PBEsol+DMFT run on Zr3PtNi2Zn3 [P-62m], (10-10) surface, 6.0 Å film finished: electronic heat capacity coefficient γ = 21.150 mJ/(mol K²)
PBEsol+DMFT run on rhombohedral Rh₄Fe [R3̄m], at 12 GPa finished: electronic heat capacity coefficient γ = 35.290 mJ/(mol K²)
r²SCAN run on La2CuGe [P21/m] finished: energy above hull = 71 meV/atom, cohesive energy = 4.48 eV/atom, states at Fermi level = 0.77 per eV per atom, unenhanced Sommerfeld coefficient = 7.28 mJ/(mol K²), density = 6.52 g/cm³
PBEsol+DMFT run on MoCu [P4/mmm] finished: electronic heat capacity coefficient γ = 3.630 mJ/(mol K²)
r²SCAN run on B20 FeGe finished: isochoric heat capacity (50 K) = 11.0 J/(mol K), isochoric heat capacity (100 K) = 29.6 J/(mol K), isochoric heat capacity (200 K) = 43.0 J/(mol K), isochoric heat capacity (298 K) = 46.6 J/(mol K), isochoric heat capacity (600 K) = 49.0 J/(mol K), isochoric heat capacity (1000 K) = 49.6 J/(mol K); vs experimental value: heat capacity 51.7 J/(mol K) (cubic B20, single crystal, 298 K, heat-pulse calorimetry)
harmonic phonons in HSE06 (as a correction to r2SCAN's, with PBEsol+U's Born charges) run on lanthanum orthoferrite (LaFeO₃) finished: vibrational entropy at 298 K by HSE06 = 108.5 J/(mol K), harmonic heat capacity at 298 K by HSE06 = 101.5 J/(mol K), ratio of the lowest phonon gap's upper edge to its lower (1 if there is no gap) by HSE06 = 1.1, highest phonon at Γ without the LO shift by HSE06 = 678 cm⁻¹, most imaginary phonon (negative, or 0 if there is none) by HSE06 = 0 cm⁻¹, lowest optical phonon at Γ (negative if imaginary) by HSE06 = 85 cm⁻¹; vs experimental value: highest zone-centre phonon 642 cm⁻¹ (at 80 K, by Raman scattering, on a powder)
r²SCAN run on Ta4Cr3 [P6/mmm] finished: energy above hull = 71 meV/atom, cohesive energy = 5.98 eV/atom, states at Fermi level = 0.71 per eV per atom, unenhanced Sommerfeld coefficient = 11.69 mJ/(mol K²), density = 13.51 g/cm³, formation energy with spin-orbit coupling = 0.060 eV/atom
r2SCAN+rVV10 run on monoclinic RhAu₂Bi₈ [C2/m] finished: energy above hull = 108 meV/atom, cohesive energy = 3.03 eV/atom, states at Fermi level = 0.47 per eV per atom, unenhanced Sommerfeld coefficient = 12.1 mJ/(mol K²), density = 11.41 g/cm³, formation energy with spin-orbit coupling = 0.076 eV/atom
r²SCAN run on V5Ru6Rh [Immm] finished: energy above hull = 49 meV/atom, cohesive energy = 5.82 eV/atom, states at Fermi level = 0.81 per eV per atom, unenhanced Sommerfeld coefficient = 22.8 mJ/(mol K²), density = 9.90 g/cm³
PBEsol+DMFT run on hexagonal YPd₂Al [P6₃/mmc] finished: electronic heat capacity coefficient γ = 4.888 mJ/(mol K²)
r²SCAN run on orthorhombic SrAsF₅ [Pbcm] finished: isochoric heat capacity (50 K) = 39.9 J/(mol K), isochoric heat capacity (100 K) = 84.7 J/(mol K), isochoric heat capacity (200 K) = 133.0 J/(mol K), isochoric heat capacity (298 K) = 151.9 J/(mol K), isochoric heat capacity (600 K) = 168.0 J/(mol K), isochoric heat capacity (1000 K) = 172.2 J/(mol K)
r2SCAN+Gutzwiller run on CaCu5-type YNi₅ finished: mass enhancement by the Gutzwiller approximation = 1.18, electronic heat capacity coefficient γ by the Gutzwiller approximation, per formula unit = 12.3 mJ/(mol K²), root-mean-square local moment along one axis by the Gutzwiller approximation, on the most magnetic site = 0.99 μB; vs experimental value: Sommerfeld coefficient 36.42 mJ/(mol K²) (Haucke compound, polycrystal, low-temperature calorimetry)
r²SCAN run on trigonal SrAl₂Si₂ [P3̄m1] finished: energy above hull = 0.0 meV/atom, cohesive energy = 4.02 eV/atom, states at Fermi level = 0.08 per eV per atom, unenhanced Sommerfeld coefficient = 0.95 mJ/(mol K²), density = 2.90 g/cm³
r2SCAN+rVV10 run on monoclinic Ba₂GaBiP [P2₁/m] finished: energy above hull = 49 meV/atom, cohesive energy = 3.70 eV/atom, states at Fermi level = 0.42 per eV per atom, unenhanced Sommerfeld coefficient = 4.90 mJ/(mol K²), density = 5.61 g/cm³, formation energy with spin-orbit coupling = -0.973 eV/atom
r²SCAN run on orthorhombic Ba₃Ga₂N₄ [Pnna] finished: vibrational entropy (50 K) = 33.3 J/(mol K), vibrational entropy (100 K) = 90.9 J/(mol K), vibrational entropy (200 K) = 186.3 J/(mol K), vibrational entropy (298 K) = 257.4 J/(mol K), vibrational entropy (600 K) = 400.5 J/(mol K), vibrational entropy (1000 K) = 512.1 J/(mol K)
GGA-PBEsol run on hexagonal KBeSb [P6₃/mmc] finished: lowest optical phonon at the zone centre (negative if imaginary) = 46.01 cm⁻¹, mean linear thermal expansion coefficient at 300 K = 17.58 10⁻⁶/K, thermal expansion coefficient across the c axis at 300 K = 7.078 10⁻⁶/K, thermal expansion coefficient along the c axis at 300 K = 38.57 10⁻⁶/K, mean Grüneisen parameter at 300 K = 1.165, heat capacity at constant pressure at 300 K = 67.74 J/(mol K)
r²SCAN run on rhombohedral AuScS₂ [R3̄m] finished: isochoric heat capacity (50 K) = 30.0 J/(mol K), isochoric heat capacity (100 K) = 54.8 J/(mol K), isochoric heat capacity (200 K) = 81.2 J/(mol K), isochoric heat capacity (298 K) = 90.0 J/(mol K), isochoric heat capacity (600 K) = 97.2 J/(mol K), isochoric heat capacity (1000 K) = 98.8 J/(mol K)
r2SCAN+U run on monoclinic UB₄O₈ [C2/c] finished: isochoric heat capacity (50 K) = 16 J/(mol K), isochoric heat capacity (100 K) = 47 J/(mol K), isochoric heat capacity (200 K) = 113 J/(mol K), isochoric heat capacity (298 K) = 169 J/(mol K), isochoric heat capacity (600 K) = 261 J/(mol K), isochoric heat capacity (1000 K) = 298 J/(mol K)
r²SCAN run on tetragonal Mo₂MnFe₅B₂ [P4/mbm] finished: energy above hull = 224 meV/atom, cohesive energy = 5.05 eV/atom, states at Fermi level = 0.73 per eV per atom, unenhanced Sommerfeld coefficient = 17.2 mJ/(mol K²), density = 8.40 g/cm³
r²SCAN run on tetragonal NiPtAg₂ [P4mm] finished: energy above hull = 103 meV/atom, cohesive energy = 3.98 eV/atom, states at Fermi level = 0.65 per eV per atom, unenhanced Sommerfeld coefficient = 6.16 mJ/(mol K²), density = 12.91 g/cm³, formation energy with spin-orbit coupling = 0.043 eV/atom
r²SCAN run on rhombohedral Hf₂CSb [R3̄m] finished: energy above hull = 99 meV/atom, cohesive energy = 6.48 eV/atom, states at Fermi level = 0.45 per eV per atom, unenhanced Sommerfeld coefficient = 4.28 mJ/(mol K²), density = 11.58 g/cm³, formation energy with spin-orbit coupling = -0.756 eV/atom
PBEsol+DMFT run on trigonal NiCuPb₂ [P3̄m1], same cell size and shape as NiCuSb₂ finished: electronic heat capacity coefficient γ = 4.596 mJ/(mol K²)
r²SCAN run on orthorhombic Ti₃TaC₄ [Cmmm] finished: vibrational entropy (100 K) = 20.0 J/(mol K), vibrational entropy (200 K) = 68.0 J/(mol K), vibrational entropy (298 K) = 116.0 J/(mol K), vibrational entropy (600 K) = 229.6 J/(mol K), vibrational entropy (1000 K) = 325.6 J/(mol K)
r²SCAN run on rhombohedral LaCo₂Ru [R3̄m] finished: energy above hull = 103 meV/atom, cohesive energy = 4.94 eV/atom, states at Fermi level = 0.78 per eV per atom, unenhanced Sommerfeld coefficient = 7.32 mJ/(mol K²), density = 7.83 g/cm³